Formula; Space group; Case; Theory; Result; measured
Be1 Os3 V2; No. 164; spin polarization neglected; r2SCAN; mean atomic volume 13 Å³/atom; -
C2 Li1 N4 Sc1; No. 12; -; HSE06; computed min. direct gap 4.09 eV; -
Ga1 Ge2 Tm2; No. 127; -; PBEsol, quasi-harmonic to first order; "average linear thermal expansion coefficient at 300 K (PBEsol) 15.0 10⁻⁶/K; mean linear CTE (300–1000 K, PBEsol) 15.3 10⁻⁶/K; average Grüneisen parameter at 300 K (PBEsol) 1.74; PBEsol temperature derivative of pressure at constant volume at 300 K 3.49 MPa/K"; -
HfZrO2Se2; R3; gap: HSE06, wavelength: 589, thickness: 500; r2SCAN with spin-orbit coupling, by independent particles and with the shift to HSE06's gap; "variation of the optical absorption onset with polarisation (SOC included) 0.01 eV; absorption coefficient α at λ = 589 nm (SOC included) 0.00 per μm; solar cell efficiency limit η_max at 500 nm absorber thickness including spin-orbit interaction 1.5 %; electronic part of the relative permittivity at the IPA level with spin-orbit effects 7.42; V_d (with SOC) 13.6"; -
La2 O6 W1; No. 68; -; PBE; mean atomic volume 15 Å³/atom; La2 O6 W1 (Pmn21): volume 15.04 Å³/atom (298 K, diffraction)
cesium auride; No. 221; uniaxial strain ∥ [001]: -1.2%; PBE+D3(BJ); mean atomic volume 38 Å³/atom; unstrained CsAu (Pm-3m): volume 38.60 Å³/atom (293 K, diffraction)
Sr1 Tl3; No. 221; -; r2SCAN; formation energy from the elements -0.3 eV/atom; -
fluorite-type nickel disilicide; -; at p = 6 GPa; LDA; mean atomic volume 12 Å³/atom; NiSi2 (Fm-3m) at ambient pressure: volume 13.17 Å³/atom (diffraction)